- ZrRh3 (100)/tetragonal BaTiO3 (100): r2SCAN+rVV10 with HSE06 band edges (remark: this method failed a lab check: a barrier's change between two metals on one substrate) Schottky barrier Φn 0.22 eV, Schottky barrier Φp 3.06 eV
- orthorhombic MgGeN2 in Pna21: DFT (r2SCAN) (remark: signs depend on the cell's orientation) piezoelectric stress coefficient e15 -0.42 C m⁻², piezoelectric stress coefficient e24 -0.31 C m⁻², piezoelectric stress coefficient e31 -0.50 C m⁻², piezoelectric stress coefficient e32 -0.66 C m⁻², piezoelectric stress coefficient e33 1.25 C m⁻²
- NaBTiO4 in I-4, no. 82: HISS electron band mass 2.89 m₀
- Co3AuN in Pm-3m: DFT (r2SCAN) nearest-neighbour bond length d(Co–N) 1.91 Å, nearest-neighbour bond length d(Co–Au) 2.70 Å
- Y6SnSe5 (yttrium tin selenide) in C2/m, no. 12: r2SCAN+rVV10 average Y Bader charge 1.70 e, average Sn Bader charge -2.05 e, average Se Bader charge -1.63 e
- chalcopyrite magnesium silicon phosphide, start: r²SCAN: GW (G0W0@r2SCAN) theoretical energy band gap 2.29 eV [lab value: band gap = 2.34 eV (chalcopyrite, UV-vis-NIR transmittance)]
- Y2AlSi2 (yttrium aluminum silicide) in Immm, no. 71, -1% isotropic strain within the (001) plane: PET-OMAD-S (machine-learned potential) average volume per atom 19.5 Å^3/atom [lab value: unstrained Y2AlSi2 (Immm): volume = 20.17 Å³/atom (diffraction)]
- Sc3CoCu2 intermetallic in P4/mmm, no. 123: TPSS net spin moment 0.00 Bohr magnetons per atom
- aluminum niobate in Pbcn, no. 60: DFT (r2SCAN) rms displacement of Al along the a axis at 298 K 0.065 Å, b-axis RMS displacement of Al at 298 K 0.058 Å, rms thermal displacement of Al atoms parallel to c at 298 K 0.056 Å, rms displacement of Nb along the a axis at 298 K 0.054 Å, b-axis RMS displacement of Nb at 298 K 0.054 Å, rms thermal displacement of Nb atoms parallel to c at 298 K 0.060 Å
- Ti2Ru3As2 (titanium ruthenium arsenide) in R3m, no. 160, p-type carriers: HSE06 with spin–orbit coupling thermoelectric power (TEP) at 300 K with doping of 1e+18 per cubic centimetre 428 μV K⁻¹, thermoelectric power (TEP) at 300 K with doping of 1e+19 per cubic centimetre 244 μV K⁻¹, thermoelectric power (TEP) at 300 K with doping of 1e+20 per cubic centimetre 117 μV K⁻¹, thermoelectric power (TEP) at 300 K with doping of 1e+21 per cubic centimetre 37 μV K⁻¹
- MnV2O4 in Fd-3m: LAK net spin moment 0.43 Bohr magnetons per atom [lab value: saturation moment per atom = 0.293 μB (spinel, 4 K)]
- bismuth telluride in Fdd2, no. 43, +1% isotropic strain within the (100) plane: GFN1-xTB (tight binding) (remark: doubtful: it relaxed to a cell whose proportions differ from the given one's by over 8%) total energy per atom referenced to zero strain 0.940 meV atom⁻¹, average in-plane stress (tensile positive) 0.500 GPa
- Ti5CuSb3 in P63/mcm, (0001) surface, ending in half a plane of Ti2Cu over Ti3Sb3: DFT (r2SCAN) γ_surf 1.43 J m-2
- Mg30CoFeO32 (magnesium cobalt iron oxide) in P4/mmm, no. 123: r2SCAN+U ∂Eg/∂p -7.0 meV/GPa, theoretical V(dE_g/dV) 1.18 eV, log-log slope of magnetic moment versus volume 0.00, K 168 GPa
- Mg6Pd2Pt intermetallic in P-3m1, no. 164: DFT (r2SCAN) Vzz at the Pd nucleus -1.89 ×10²¹ V/m², EFG asymmetry (Pd) 0.00, size of the Pd NMR quadrupolar coupling CQ 30.1 MHz, max. NQR freq. (Pd) 9.04 MHz
- CrPt5P (chromium platinum phosphide) in P4/mmm, no. 123: MACE-MPA-0 (machine-learned potential) average volume per atom 15.3 Å^3/atom
- AcSi7P10 in P1, no. 1: DFT (r2SCAN) average Ac Bader charge 1.99 e, average Si Bader charge 2.04 e, average P Bader charge -1.63 e
- Sc5MnPd4 intermetallic in P4/mmm, no. 123: DFT (r2SCAN) average volume per atom 18.1 Å^3/atom
- amorphous SiLaAlOxNy (Si:La:Al = 56:36:8, O:N = 85:15): r2SCAN+rVV10 (remark: a learned potential made the glass) mean Born effective charge (BEC) on aluminum atoms 2.79 e, mean Born effective charge (BEC) on lanthanum atoms 4.02 e, mean Born effective charge (BEC) on nitrogen atoms -2.34 e, mean Born effective charge (BEC) on oxygen atoms -2.03 e, mean Born effective charge (BEC) on silicon atoms 3.18 e
- SrCaNF in R3m, Co on Ca's site, in the growth that favours it most: r2SCAN with HSE06 band edges defect formation energy at the valence band maximum (q = +3) -1.06 eV, defect formation energy at the valence band maximum (q = +2) -0.65 eV, defect formation energy at the valence band maximum (q = 0) 1.74 eV, defect formation energy at the valence band maximum (q = -1) 4.02 eV, defect formation energy at the valence band maximum (q = -2) 7.18 eV
- Cu3Mn2O8 (copper manganese oxide) in P-1, no. 2: r2SCAN+U elastic modulus c11 169 GPa, elastic modulus c12 66.2 GPa, elastic modulus c13 77.0 GPa, elastic modulus c22 101 GPa, elastic modulus c23 56.0 GPa, elastic modulus c33 149 GPa
- Si, Cl migration by the interstitial mechanism, diamond-cubic, charge +1: hybrid DFT (HSE06) (remark: The program warned of excitonic_instability at the lowest form or on the highest hop, so an electronic state may not be the lowest; At the highest saddle the closed shell isn't the lowest electronic state; not checked against measurements) 3D migration barrier 2.34 eV
- Be2TeS in I-42d, no. 122: DFT (r2SCAN) ratio of bulk modulus to shear modulus 1.38, longitudinal elastic wave velocity (vl) 6.03 km s⁻¹, speed of sound (transverse waves) 3.66 km s⁻¹, average acoustic velocity 4.04 km s⁻¹, Debye temperature TD 458 K, theoretical minimum κL 1.1 W/m·K
- Rb3YBr6 (rubidium yttrium bromide) in R-3, no. 148: PET-MAD-S 1.6 (machine-learned potential) E_f -2.21 eV/atom
- Sc3Ni6Si2 in Im-3m: DFT (r2SCAN) E_f -0.70 eV/atom
- Cd6SSeTe4 in Cm, no. 8: DFT (r2SCAN) electron band mass 0.13 m₀
- Ta2WAl intermetallic in P4/mmm, no. 123: SCAN theoretical energy band gap 0.00 eV
- Ca2Ni2P (calcium nickel phosphide) in C2/c, no. 15: DFT (r2SCAN) plasma energy ħω_p 2.56 eV, Fermi velocity vF (rms) 2.93 ×10⁵ m/s, λ × ρ0 24.5 ×10⁻¹⁶ Ω m², minimum unscreened plasma frequency 1.28 eV, ωp,max 4.04 eV, figure of merit ρλ along the optimal transport axis 10.5 ×10⁻¹⁶ Ω m²
- Sc2ZrAs2 (scandium zirconium arsenide) in P4/mbm, no. 127: DFT (r2SCAN) average Sc Bader charge 1.46 e, average Zr Bader charge 0.74 e, average As Bader charge -1.83 e
- HfZrInN (hafnium zirconium indium nitride) in P-3m1, no. 164: DFT (r2SCAN) density of electronic states g(E) within roughly 0.2 eV on either side of the Fermi level 0.365 states/eV per atom
- Hf5Se9Te in P3m1, no. 156, +2% isotropic strain within the (0001) plane: rev-vdW-DF2 average volume per atom 26.1 Å^3/atom
- NiCu3Au2 in Cmmm: DFT (r2SCAN) partial DOS of Ni 3d states at EF per eV and Ni atom 0.69, partial DOS of Cu 3d states at EF per eV and Cu atom 0.12, partial DOS of Au 5d states at EF per eV and Au atom 0.057